DFT results

Crystal; Space group; observed; Method; Remark; Result
Nd4N3S; Pm-3m; -; PBEsol, Reuss's bound at 300 K; -; bulk modulus in the Reuss approximation at room temperature calculated with the PBEsol functional 123.6 GPa
rubidium sodium lutetium oxide RbNaLu2O4; R-3m; -; HSE; -; calculated VBM–CBM gap 5.29 eV
hafnium zirconium niobium nitride Hf2ZrNbN4; I-4m2; -; RPBE; -; formation energy per atom -1.39 eV atom⁻¹
Ba2SrCaTi4O12; Imm2; -; GGA-PBE; doubtful: it includes the strain energy of another functional's geometry; formation energy per atom -3.05 eV atom⁻¹
gallium aluminum phosphide GaAlP2; P3m1; -; PET-OMAD-S (machine-learned potential); -; formation energy per atom -0.48 eV atom⁻¹
rhenium aluminum silicide ReAlSi; Fdd2; -; r²SCAN; -; "crystallographic density Dx 9.95 g/cc; E_hull (compound itself excluded from the hull) 77 meV atom⁻¹; cohesive energy 5.70 eV atom⁻¹"
ZnTeO3; Pnma; ZnTeO3 (Pbca): density = 5.31 g/cm³ (experimental, not X-ray density); r²SCAN; -; "crystallographic density Dx 6.54 g/cc; cohesive energy 3.71 eV atom⁻¹"
Ag3PS4; Pmn2_1; optical gap = 2.43 eV (at room temperature, by diffuse reflectance); HSE06@PBE; -; calculated VBM–CBM gap 2.24 eV